DFT results

At the LDA level, Pb<sub>2</sub>SeBr<sub>2</sub> (R-3m) (remark: doubtful) shows a ⟨ε<sub>∞</sub>⟩ of 8.592 and a long-wavelength refractive index n<sub>∞</sub> averaged over polarisation directions of 2.931.

According to r2SCAN+D3(BJ)-ATM, MgScNS (P4/mmm) (remark: doubtful) has a ⟨ε<sub>∞</sub>⟩ of 7.892 and a long-wavelength refractive index n<sub>∞</sub> averaged over polarisation directions of 2.809.

At the PBEsol level, CaSO<sub>2</sub> (Aea2) shows a ⟨ε<sub>∞</sub>⟩ of 4.502 and a long-wavelength refractive index n<sub>∞</sub> averaged over polarisation directions of 2.122.

According to PBEsol, ilmenite-type MgSnO3 (R-3) has a ⟨ε<sub>∞</sub>⟩ of 3.934, a long-wavelength refractive index n<sub>∞</sub> averaged over polarisation directions of 1.984 and a birefringence n<sub>∥</sub> − n<sub>⊥</sub> relative to the optic axis of -0.098.

At the PBEsol level, CsK<sub>3</sub>Ag<sub>2</sub>As<sub>2</sub> (Pm) (remark: doubtful) shows a ⟨ε<sub>∞</sub>⟩ of 7.220 and a long-wavelength refractive index n<sub>∞</sub> averaged over polarisation directions of 2.687.

At the r2SCAN+D4 level, magnesium selenate (MgSeO<sub>4</sub>) (I-4) (-0.75% equibiaxial strain in (001)) shows a ⟨ε<sub>∞</sub>⟩ of 2.117, a long-wavelength refractive index n<sub>∞</sub> averaged over polarisation directions of 1.455 and a birefringence n<sub>∥</sub> − n<sub>⊥</sub> relative to the optic axis of 0.006.

According to r2SCAN, Sr<sub>2</sub>Mg<sub>3</sub>AsP<sub>7</sub> (Cm) has a ⟨ε<sub>∞</sub>⟩ of 9.490 and a long-wavelength refractive index n<sub>∞</sub> averaged over polarisation directions of 3.081.

According to r2SCAN+D3(BJ)-ATM, ZnTe (F-43m) has a ⟨ε<sub>∞</sub>⟩ of 7.831, a long-wavelength refractive index n<sub>∞</sub> averaged over polarisation directions of 2.798 and a birefringence n<sub>∥</sub> − n<sub>⊥</sub> relative to the optic axis of 0.000. Experiment gives it an electronic permittivity of 7.3 (cubic, 300 K) and a refractive index of 2.99 (cubic, at 633 nm).

At the PBEsol level, hafnium germanate (HfGeO<sub>4</sub>) (I4<sub>1</sub>/amd) shows a ⟨ε<sub>∞</sub>⟩ of 4.350, a long-wavelength refractive index n<sub>∞</sub> averaged over polarisation directions of 2.086 and a birefringence n<sub>∥</sub> − n<sub>⊥</sub> relative to the optic axis of 0.125.

According to r2SCAN+D4, ordered Mg<sub>0.5</sub>Cd<sub>0.5</sub>Te (Pmc2<sub>1</sub>) has a ⟨ε<sub>∞</sub>⟩ of 5.974 and a long-wavelength refractive index n<sub>∞</sub> averaged over polarisation directions of 2.444.

At the PBEsol level, Mg2GeO4 (P-3m1) shows a ⟨ε<sub>∞</sub>⟩ of 3.165, a directionally averaged lattice thermal conductivity κ<sub>L</sub> at 300 K of 6.375 W m⁻¹ K⁻¹, a lattice thermal conductivity perpendicular to the c axis at 300 K of 4.815 W m⁻¹ K⁻¹, a c-axis component of the lattice thermal conductivity tensor at 300 K of 9.495 W m⁻¹ K⁻¹, a lattice thermal conductivity (κ<sub>xx</sub> + κ<sub>yy</sub> + κ<sub>zz</sub>)/3 at 300 K with one isotope per element of 6.510 W m⁻¹ K⁻¹ and a long-wavelength refractive index n<sub>∞</sub> averaged over polarisation directions of 1.779. Experimentally, Mg2GeO4 (Fd-3m) has a refractive index of 1.769 (powder, at 589 nm, grain immersion in white light).

At the PBEsol level, Cs<sub>4</sub>H<sub>4</sub>Se<sub>3</sub>S (Cm) shows a ⟨ε<sub>∞</sub>⟩ of 3.143 and a long-wavelength refractive index n<sub>∞</sub> averaged over polarisation directions of 1.773.